Measurements on TbPdAl (P-62m, 9 atoms per cell, 295 K, XRD) yield a unit cell volume of 178.5 Å³.
By experiment, one obtains for Zr (hcp (alpha), P63/mmc, 2 atoms per cell, 298 K, synchrotron energy-dispersive XRD) a unit cell volume of 46.58 Å³.
By experiment, one obtains for YRh (B2 (CsCl type), Pm-3m, 2 atoms per cell, superlattice lines not detected) a unit cell volume of 39.55 Å³.
Measurements on Ba2NiOsO6 (P-3m1, 30 atoms per cell, diffraction) yield a unit cell volume of 400.9 Å³.
By experiment, one obtains for RbClO3 (G0_7 type, R3m, hexagonal axes, Z = 3) a unit cell volume of 261.1 Å³.
By experiment, one obtains for CeAl4Ni (Cmcm, 24 atoms per cell, diffraction) a unit cell volume of 436.2 Å³.
By experiment, one obtains for HfNiSn (F-43m, 12 atoms per cell, diffraction) a unit cell volume of 225.2 Å³.
By experiment, one obtains for CaB2H12O10 (P2/c, 50 atoms per cell, diffraction) a unit cell volume of 413.4 Å³.
By experiment, one obtains for Fe4N (cubic, Fe4N type, Pm-3m, 5 atoms per cell, 5.69% N) a unit cell volume of 54.38 Å³.
By experiment, one obtains for CuH4Cl2O2 (Pmna, 18 atoms per cell, 100 K, diffraction) a unit cell volume of 221.3 Å³.
By experiment, one obtains for K2TiSi6O15 (P-1, Z = 1, diffraction) a unit cell volume of 317.2 Å³.
By experiment, one obtains for UBe13 (cubic, Fm-3c, Z = 8) a unit cell volume of 1079 Å³.
Measurements on Gd4GaSbS9 (Aea2, 120 atoms per cell, 293 K, diffraction) yield a unit cell volume of 2659 Å³.
Measurements on Mn3Si2Te6 (P-31c, 22 atoms per cell) yield a unit cell volume of 609.9 Å³.
Measurements on Mg2SnO4 (alloy, Fd-3m, Z = 8) yield a unit cell volume of 636.1 Å³.
Measurements on Cd3As2 (body-centred tetragonal I41/acd, I41/acd, Z = 32, single crystal, X-ray diffraction) yield a unit cell volume of 4093 Å³.
By experiment, one obtains for Ba2SiO4 (Pnma, 28 atoms per cell, powder XRD) a unit cell volume of 445.8 Å³.
By experiment, one obtains for MgV2O6 (C2/m, Z = 2, diffraction) a unit cell volume of 203.1 Å³.
By experiment, one obtains for KAlF4 (tetragonal, P4/mbm, Z = 2, neutron diffraction) a unit cell volume of 156.8 Å³.
By experiment, one obtains for NaWO3 (perovskite, Pm-3m, Z = 1) a unit cell volume of 56.18 Å³.
Measurements on Al3Ta (D022, I4/mmm, 8 atoms per cell) yield a unit cell volume of 125.8 Å³.
By experiment, one obtains for ScGeAu (P63mc, 6 atoms per cell, diffraction) a unit cell volume of 110 Å³.
Measurements on Ca4FeN4 (orthorhombic Ibca, Ibca, 72 atoms per cell, single crystal, single-crystal X-ray diffraction) yield a unit cell volume of 1077 Å³.
By experiment, one obtains for GaP (sphalerite, F-43m, 8 atoms per cell, X-ray diffraction) a unit cell volume of 160.6 Å³.
Measurements on EuPH5CO7 (P-1, 30 atoms per cell, 296 K, diffraction) yield a unit cell volume of 326.5 Å³.
By experiment, one obtains for DyH2 (fluorite, Fm-3m, 12 atoms per cell, 298 K) a unit cell volume of 140.6 Å³.
Measurements on Zn4B6O13 (I-43m, 46 atoms per cell, 80 K, diffraction) yield a unit cell volume of 417.3 Å³.
By experiment, one obtains for FeGe (cubic B20, P213, Z = 4) a unit cell volume of 103.8 Å³.
Measurements on Li2CoW2O8 (P-1, Z = 1, diffraction) yield a unit cell volume of 136.3 Å³.
Measurements on CoTe (NiAs type, P63/mmc, 4 atoms per cell, 298 K) yield a unit cell volume of 70.41 Å³.
Measurements on KSn2P3O12 (R-3, hexagonal axes, Z = 6, 296 K, diffraction) yield a unit cell volume of 1418 Å³.
Measurements on BaNiN (Pnma, Z = 12, diffraction) yield a unit cell volume of 716 Å³.